Simulation summary

compound; space group; case; measured; theory; volume [Å³/atom]
yttrium arsenate (YAsO4); P21/c; -; YAsO4 (I41/amd): volume 12.40 Å³/atom (diffraction); SevenNet-l3i5 (machine-learned potential); 11.4
akimotoite (magnesium metasilicate); R-3; under uniaxial strain of -4.5% in the [1-100] direction; unstrained MgSiO3 (R-3): volume 8.75 Å³/atom (diffraction); PBEsol; 8.6
zinc yttrium scandium carbide ZnY2ScC; P4/mmm; -; -; r2SCAN; 21.5
gold hafnium sulfide Au2HfS3; R-3m; -; -; r²SCAN+rVV10; 20.1